Simulation summary

formula, space group, case, functional, remark, result, experimental value
La3Ir2Pd2Ge4, Immm, -, r²SCAN, -, ρλ along the worst axis 34.0 ×10⁻¹⁶ Ω m², -
Rh3Zn5, Cmmm, -, GGA-PBEsol, -, volume 13.3 Å³/atom, -
Zr4S2Se5Te, P3m1, "+1.5% biaxial strain in the (0001) plane, other dimensions held", r2SCAN+D3(BJ), doubtful, average DOS within approximately ±0.4 eV of the Fermi level 0.213 states/eV per atom, -
CaCu2Sn, P4/mmm, -, HSE, -, compression modulus 58 GPa, -
HgCrSbCl6, P312, -, r2SCAN+U+rVV10, -, chromium electric field gradient (Vzz) 0.006 ×10²¹ V/m²; absolute value of the nuclear quadrupole coupling constant of chromium 0.020 MHz; highest nuclear quadrupole resonance frequency of chromium 0.010 MHz; antimony electric field gradient (Vzz) 2.46 ×10²¹ V/m²; EFG asymmetry (Sb) 0.06, -
Zr3Au2Al4, C2/m, -, r²SCAN, -, CIELAB lightness L* 76; colour parameter a* 1; yellowness (b*) 5; chroma in the CIE L*a*b* colour space 5, -
distrontium rhodate, I41/acd, -, r²SCAN, -, Rh magnetic moment 0.52 Bohr magnetons, -
Sr2Zn5In, Cmcm, -, r²SCAN, -, average Bader charge of Sr 1.34 e; average Bader charge of Zn -0.37 e; average Bader charge of In -0.84 e, -
monoclinic magnesium tungstate, -, -, r2SCANh, -, calculated direct band gap 4.77 eV; calculated band gap in the presence of spin-orbit coupling 4.69 eV; crystal density 6.95 g cm⁻³; signed distance to the hull of all other phases (positive above) -101 meV/atom, "band gap 4.06 eV (wolframite, monoclinic), band gap 4.95 eV (77 K, excitation threshold of thermally stimulated luminescence), density 6.89 g/cm³"
CsK3ZnBi2, P63/mmc, -, r2SCAN+rVV10, -, average Bader volume per Cs atom 45.5 Å3; average Bader volume per K atom 26.2 Å3; average Bader volume per Zn atom 31.1 Å3; average Bader volume per Bi atom 67.8 Å3, -
Mg2AuGa2, C2/m, -, r²SCAN, -, DOS at EF with SOC 0.29 per eV per atom, -
C16H12F3NO2, P-1, -, r2SCAN+rVV10, -, E_form -0.23 eV atom⁻¹, -